Calculations on H4 Mn1 Ni4 [I4/m] with DFT-r2SCAN yield a largest local moment of 3.49 μB, a μ_0M_s of 0.78 T, a magnitude of the spin polarisation P at the Fermi energy of 14 % and a magnetic energy difference ΔE = E_other − EFM (lowest-energy other order) of 35.8 meV per magnetic atom.
With DFT-PBE, we obtain for Ag1 Mg1 Sr1 [Pnma] a magnetization M of 0.00 Bohr magnetons per atom.
Calculations on nitrogen-doped ZnSe with a dopant concentration of 10^18 cm⁻³, grown at 600 °C with anion share 0 and a hydrogen partial pressure of 10^0 bar with VASP (PBEsol) yield a decimal logarithm of the hole number density per cubic centimetre of 16.76, a thermal ionisation energy of the acceptor of 0.0820 eV and a chemical potential excess over saturation of -0.211 eV.
Calculations on Ruddlesden-Popper Sr₂TiO₄ with HSE06, on the structure from r2SCAN, of the electrons alone, at long wavelengths yield an index of refraction calculated with HSE06 of 2.053 and a HSE06 birefringence of 0.030.
Calculations on ScCuBeP2 [P3m1] with DFT-r2SCAN yield a formation enthalpy of -0.85 eV atom⁻¹.
Calculations on AlB2-type NbB₂ (under uniaxial strain of +2% in the [112̄0] direction, other dimensions fixed) with DFT-PBEsol yield a bulk resistivity at room temperature of 9.3 μΩ cm. Experiment gives unstrained NbB2 (P6/mmm) a resistivity of 32 μΩ cm (300 K).
Calculations on CaMg5B4 [P-6m2] with DFT-r2SCAN yield a D_calc of 2.20 g/cm^3, an energy above the convex hull of competing phases of 116 meV/atom, a crystal binding energy relative to isolated atoms of 3.66 eV atom⁻¹ and an electronic DOS g(EF) of 0.31 per eV per atom.
With DFT-r2SCAN, we obtain for schafarzikite-type MgSb₂O₄ a magnetization M of 0.00 Bohr magnetons per atom.
Calculations on Ba1 Cu2 [Fd3̄m] with DFT-PBE yield a formation enthalpy of 0.13 eV atom⁻¹.
Calculations on Bi3 Cl1 F4 O2 [P1̄] with r2SCAN+rVV10 yield a volume of 16.7 Å^3/atom.
Calculations on N3 Nb1 Ta2 [R32] (biaxial ε∥ = +2.4%, (0001) plane) with DFT-r2SCAN yield a volume of 11.3 Å^3/atom.
Calculations on zircon-type ScPO4 [I41/amd] with r2SCAN+D4 yield a D_calc of 3.73 g/cm^3 and an energy above the convex hull of competing phases of -170 meV/atom. When ScPO4 (I41/amd) is measured, the density is 3.7 g/cm³ (tetragonal).
Calculations on C2 Li2 O6 Zn1 [R3̄] with r2SCAN+rVV10 yield a D_calc of 3.38 g/cm^3, an energy above the convex hull of competing phases of 17 meV/atom and a crystal binding energy relative to isolated atoms of 5.24 eV atom⁻¹.
Calculations on Ba3 Ca1 F8 [Pm3̄m] with r2SCAN, of the electrons alone, at long wavelengths yield an index of refraction of 1.506 and a n_max − n_min of 0.000.
With r2SCAN+rVV10, we obtain for As1 Pd1 Rh1 [P4/nmm] a volume of 15.3 Å^3/atom.
Calculations on Ge2 H2 S5 [P1̄] with r2SCAN+rVV10 yield a pressure derivative of the average refractive index (dn/dP) of 128.52 10⁻³ per GPa, a highest photoelastic stress coefficient of 60.76 per TPa, a maximum acousto-optic figure of merit M2 for longitudinal waves of 247.2 10⁻¹⁵ s³/kg and a maximum Brillouin figure of merit n⁷p²/(ρv) of 2632 10⁻⁹ m² s/kg.
Calculations on N4 Nb1 Ta1 Zr2 [P6̄m2] with PET-MAD-S 1.6 (machine-learned potential) yield a bulk elastic modulus of 239 GPa.
With r2SCAN+D4, we obtain for Cl5 H9 Si4 [P1] a D_calc of 1.44 g/cm^3 and an energy above the convex hull of competing phases of 95 meV/atom.
Calculations on As1 Ba1 P1 Rh2 [I4mm] with DFT-r2SCAN yield a volume of 20.6 Å^3/atom.
With r2SCAN+rVV10, we obtain for the (101̄3) surface plane of La1 Ni1 Sb1 [P6₃/mmc] (spin polarization neglected) a surface energy per unit area of 1.26 J/m².
Calculations on vacancy-ordered double perovskite Cs₂TeI₆ (at 2 gigapascals) with DFT-r2SCAN yield a lowest ω_opt(Γ) (< 0 if imaginary) of 18.70 cm⁻¹.
With GFN1-xTB (tight binding), we obtain for Si7 Sn1 [Pmm2] a lowest ω_opt(Γ) (< 0 if imaginary) of 64.38 cm⁻¹.
Calculations on KTi2Ni3Bi3 [Imm2] with DFT-HSE06 yield a calculated minimum direct band gap of 1.04 eV.
Calculations on PbZn4Sn3O12 [R3] with G0W0@r2SCAN yield a calculated Eg^G₀W₀ of 2.72 eV.
With DFT-r2SCAN, we obtain for Nb1 Sn1 Ta1 [Pnma] a volume of 19.0 Å^3/atom.
With mBJ, we obtain for Ga1 N3 Sc2 [I4/mmm] (-1.5% uniaxial deformation along [001]) (remark: doubtful) an electron effective mass m* of 0.40 m_0.
Calculations on rhombohedral Sb [R-3m] (+1% biaxial strain in the (0001) plane) with vdW-DF-cx yield a calculated band-gap energy of 0.00 eV. When unstrained Sb (amorphous) is measured, the band gap is 0.1 eV.
Calculations on Bi2 Cl1 O4 Y1 [P4/mmm] with GW (G0W0@PBE) yield a calculated lowest direct bandgap of 2.312 eV.
With PET-MAD-S 1.6+D3(BJ) (machine-learned potential), we obtain for Li1 P1 Zn1 [F4̄3m] a formation enthalpy of -0.69 eV atom⁻¹.
Calculations on HfTiC2 [P4/mmm] with DFT-PBEsol yield a cell parameter a of 3.163 Å, a lattice constant c of 4.457 Å, a D_calc of 9.325 g/cm^3 and an average nearest-neighbour interatomic distance of 2.228 Å.
Calculations on zinc-blende GaAs [F-43m] with GFN1-xTB (tight binding) yield a volume of 24.1 Å^3/atom. Experimentally, it has a volume of 22.59 Å³/atom (diffraction).
Calculations on Ag2 In1 Mg1 [Fm3̄m] with DFT-r2SCAN yield a D_calc of 7.87 g/cm^3, an energy above the convex hull of competing phases of -9 meV/atom, a crystal binding energy relative to isolated atoms of 2.62 eV atom⁻¹ and an electronic DOS g(EF) of 0.20 per eV per atom.